Computed values

With PBEsol+DMFT, we obtain for Sn2 Te6 Ti1 in P-3m1, trigonal a Sommerfeld parameter γ of 8.541 mJ/(mol K²). With DFT (r2SCAN), we obtain for Al12 Co1 Mg16 in Cm, monoclinic an energy above the ground-state hull of 56 meV atom⁻¹, a cohesive energy Ec of 2.60 eV/atom, a total density of states (TDOS) at EF of 0.35 per eV per atom, a bare electronic specific heat coefficient γ of 24.1 mJ/(mol K²) and a ρ of 2.31 g/cm3. Calculations on Al5 Ni2 Ta1 in I4/mmm, tetragonal (pressure: 6 GPa) with PBEsol+DMFT yield a Sommerfeld parameter γ of 4.968 mJ/(mol K²). With r2SCAN+rVV10, we obtain for Ag3SbSe4 in Pmn21 a constant-volume heat capacity at 50 K of 103.2 J/(mol K), a constant-volume heat capacity at 100 K of 155.2 J/(mol K), a constant-volume heat capacity at 200 K of 185.6 J/(mol K), a constant-volume heat capacity at 298 K of 192.8 J/(mol K), a constant-volume heat capacity at 600 K of 197.6 J/(mol K) and a constant-volume heat capacity at 1000 K of 199.2 J/(mol K). Calculations on Ag6 La1 Y5 in Cmmm, orthorhombic with DFT (r2SCAN) yield an energy above the ground-state hull of 9 meV atom⁻¹, a cohesive energy Ec of 3.78 eV/atom, a total density of states (TDOS) at EF of 0.62 per eV per atom, a bare electronic specific heat coefficient γ of 17.4 mJ/(mol K²) and a ρ of 6.95 g/cm3. With PET-OMAD-S (machine-learned potential), we obtain for Bi2 Ca1 Mg5 N2 in I4/mmm, tetragonal an average linear thermal expansion coefficient at room temperature of 16.98 ppm/°C, a mode-averaged Grüneisen parameter at room temperature of 1.773, a Cp (300 K) of 228.0 J/(mol K) and a S(298.15 K) of 281.9 J/(mol K). Calculations on Al4 Ga3 Ge1 Sr2 in P-4m2, tetragonal with DFT (r2SCAN) yield an energy above the ground-state hull of 62 meV atom⁻¹, a cohesive energy Ec of 3.42 eV/atom, a total density of states (TDOS) at EF of 0.21 per eV per atom, a bare electronic specific heat coefficient γ of 4.9 mJ/(mol K²) and a ρ of 4.39 g/cm3. In the lab, Si (cubic, Fd-3m) shows a standard entropy of 4.5 cal/(mol K). With DFT (r2SCAN), we obtain for open-framework Si (Si24) a phonon entropy at 50 K of 0.10 k_B per atom, a phonon entropy at 100 K of 0.48 k_B per atom, a phonon entropy at 200 K of 1.44 k_B per atom, a phonon entropy at 298 K of 2.30 k_B per atom, a phonon entropy at 600 K of 4.14 k_B per atom and a phonon entropy at 1000 K of 5.62 k_B per atom. Calculations on Cs2CaF4 in I4/mmm with DFT (r2SCAN) yield a constant-volume heat capacity at 50 K of 66.5 J/(mol K), a constant-volume heat capacity at 100 K of 113.4 J/(mol K), a constant-volume heat capacity at 200 K of 150.5 J/(mol K), a constant-volume heat capacity at 298 K of 162.4 J/(mol K), a constant-volume heat capacity at 600 K of 171.5 J/(mol K) and a constant-volume heat capacity at 1000 K of 173.6 J/(mol K). With DFT (r2SCAN), we obtain for Co2 In3 in C2/m, monoclinic an energy above the ground-state hull of 86 meV atom⁻¹, a cohesive energy Ec of 3.25 eV/atom, a total density of states (TDOS) at EF of 0.33 per eV per atom, a bare electronic specific heat coefficient γ of 3.90 mJ/(mol K²) and a ρ of 8.38 g/cm3. Calculations on B2 TiAu in Pm-3m (at 2.5 GPa) with PBEsol+DMFT yield a Sommerfeld parameter γ of 13.420 mJ/(mol K²). When InP (F-43m) is measured, the linear thermal expansion coefficient is 4.56 10⁻⁶/K, the linear thermal expansion coefficient is 4.75 10⁻⁶/K (288 to 923 K), the Grüneisen parameter is 0.6 (high-temperature value, thermal expansion) and the heat capacity is 45.8 J/(mol K). When InP (cubic, F-43m) is measured, the linear thermal expansion coefficient is 4.5 10⁻⁶/K. With DFT (r2SCAN), we obtain for wurtzite InP a frequency of the lowest Γ-point optical mode (negative values denote imaginary frequencies) of 54.36 1/cm, an average linear thermal expansion coefficient at room temperature of 4.592 ppm/°C, a linear thermal expansivity normal to the c-axis at room temperature of 4.588 ppm/°C, a linear expansion coefficient α∥c at room temperature of 4.600 ppm/°C, a mode-averaged Grüneisen parameter at room temperature of 0.638 and a Cp (300 K) of 45.26 J/(mol K). Calculations on RuPb2 in I4/mcm with PBEsol+DMFT yield a Sommerfeld parameter γ of 6.984 mJ/(mol K²). With PBEsol+DMFT, we obtain for Co2 Fe1 Ti2 in Immm, orthorhombic (+2% strain along [001], no Poisson relaxation) a Sommerfeld parameter γ of 38.975 mJ/(mol K²). With r2SCAN, harmonic, at constant volume, we obtain for C3 N1 Si28 in I-43m, cubic (element: N) a harmonic heat capacity CV at 298 K (r2SCAN) of 608 J/(mol K). Calculations on Cu5 Pt1 Ti4 in P3m1, trigonal with PBEsol+DMFT yield a Sommerfeld parameter γ of 22.04 mJ/(mol K²).